Simulation summary

We ran r2SCAN+U on Li6FeV3(PO4)6 (P1) and found that its magnetic moment on the iron atom is -4.04 μB.

When Sr2Ca2BiSbO (I4mm) is calculated with r2SCAN with spin–orbit coupling, the spin splitting of the valence band is 0.00 meV and the spin splitting of the conduction band is 0.00 meV.

We ran DFT (r2SCAN) on LiAg3F4 (Pmn21) and found that its formation energy from the elements is -1.59 eV/atom.

When Pnma CoB(001) on Imma Zn2SnO4(101) [spinel (111)] is calculated with r2SCAN+rVV10, the shortest distance across the interface is 1.44 Å and the dipole-induced potential shift at the interface is 0.643 eV.

In the lab, LiSb3O8 (P21/c) shows a volume of 11.20 Å³/atom (diffraction). We ran DFT (r2SCAN) on LiSb3O8 (C2/c) and found that its volume per atom is 11.2 Å3/atom.

When AuAgCu2 (I4/mmm) is calculated with DFT-PBEsol, the frequency of the lowest Γ-point optical mode (negative values denote imaginary frequencies) is 98.02 cm^-1.

We ran hybrid DFT (HSE06) on a neutral missing W atom (VW) (site 1 of 7) in Ta3W13 (Amm2) (32-atom simulation cell) and found that its D(E) averaged from about 0.4 eV below to about 0.4 eV above EF is 0.400 states/eV per atom.

We ran r2SCAN+U on FeAlTiO5 (Cmc21) and found that its site magnetic moment (max.) is 3.88 μB, its magnetization is 0.00 T and its lowest energy among non-FM spin configurations, referenced to FM is -95 meV per magnetic atom.

When the 193Ir Mössbauer spectrum of HfZrIrCu (F-43m) is calculated with DFT (r2SCAN), the chemical isomer shift of Ir relative to iridium metal is 2.07 mm/s and the nuclear quadrupole splitting of Ir is 0.00 mm/s.

We ran DFT (r2SCAN) on BaRh3Ga2 (P6/mmm) and found that its width of the energy range where the principal components of Re ε differ in sign is 0.00 eV and its average interband ε₂ between 800 and 2500 nm is 28.

We ran SevenNet-0 (machine-learned potential) on a nanosheet of V2Sn2S5Se3 (Cm) (1 monolayer) (remark: doubtful: it includes the strain energy of another functional's geometry) and found that its formation energy from the elements is -0.57 eV/atom.

When chromium dinitride (P-6m2) is calculated with harmonic phonons in HSE06 (as a correction to r2SCAN's), the lowest HSE06 optical phonon frequency at Γ (negative if imaginary) is 670 cm^-1, the highest Γ-point phonon frequency without LO-TO splitting (HSE06) is 1229 cm^-1, the lowest HSE06 phonon frequency among modes that double the primitive cell (negative if imaginary) is 234 cm^-1, the minimum phonon frequency ω_min from the HSE06 hybrid functional (negative if imaginary, otherwise 0) is 0 cm^-1, the phonon ω_max (HSE06) is 1229 cm^-1 and the mean phonon wavenumber at the HSE06 level is 638 cm^-1.

When orthorhombic MnCoSi (Pnma) (j: 0.88, double counting: fixed, bands: r2scan, kelvin: 600) is calculated with r2SCAN+DMFT at 600 K with J = 0.88 eV and a fixed double counting, the magnetic-ion character at the poorer band edge in DMFT, set to 0 if gapless or if a wide band determines the gap is 0.00 %.

We ran hybrid DFT (HSE06) on antifluorite diberyllium carbide and found that its calculated bandgap is 1.91 eV.

When a dilute Mo dopant in fluorite-type cobalt disilicide is calculated with DFT (r2SCAN) (remark: it replaces Si), the solution enthalpy at the solid solubility limit is 1.40 eV and the volume change ΔV is 6.0 Å³ per solute atom.

When the (100) surface plane of SrCuZn3 (Cmcm) (6.0 Å thick film) is calculated with HSEsol, the D(E) averaged from about 0.2 eV below to about 0.2 eV above EF is 0.392 states/eV per atom.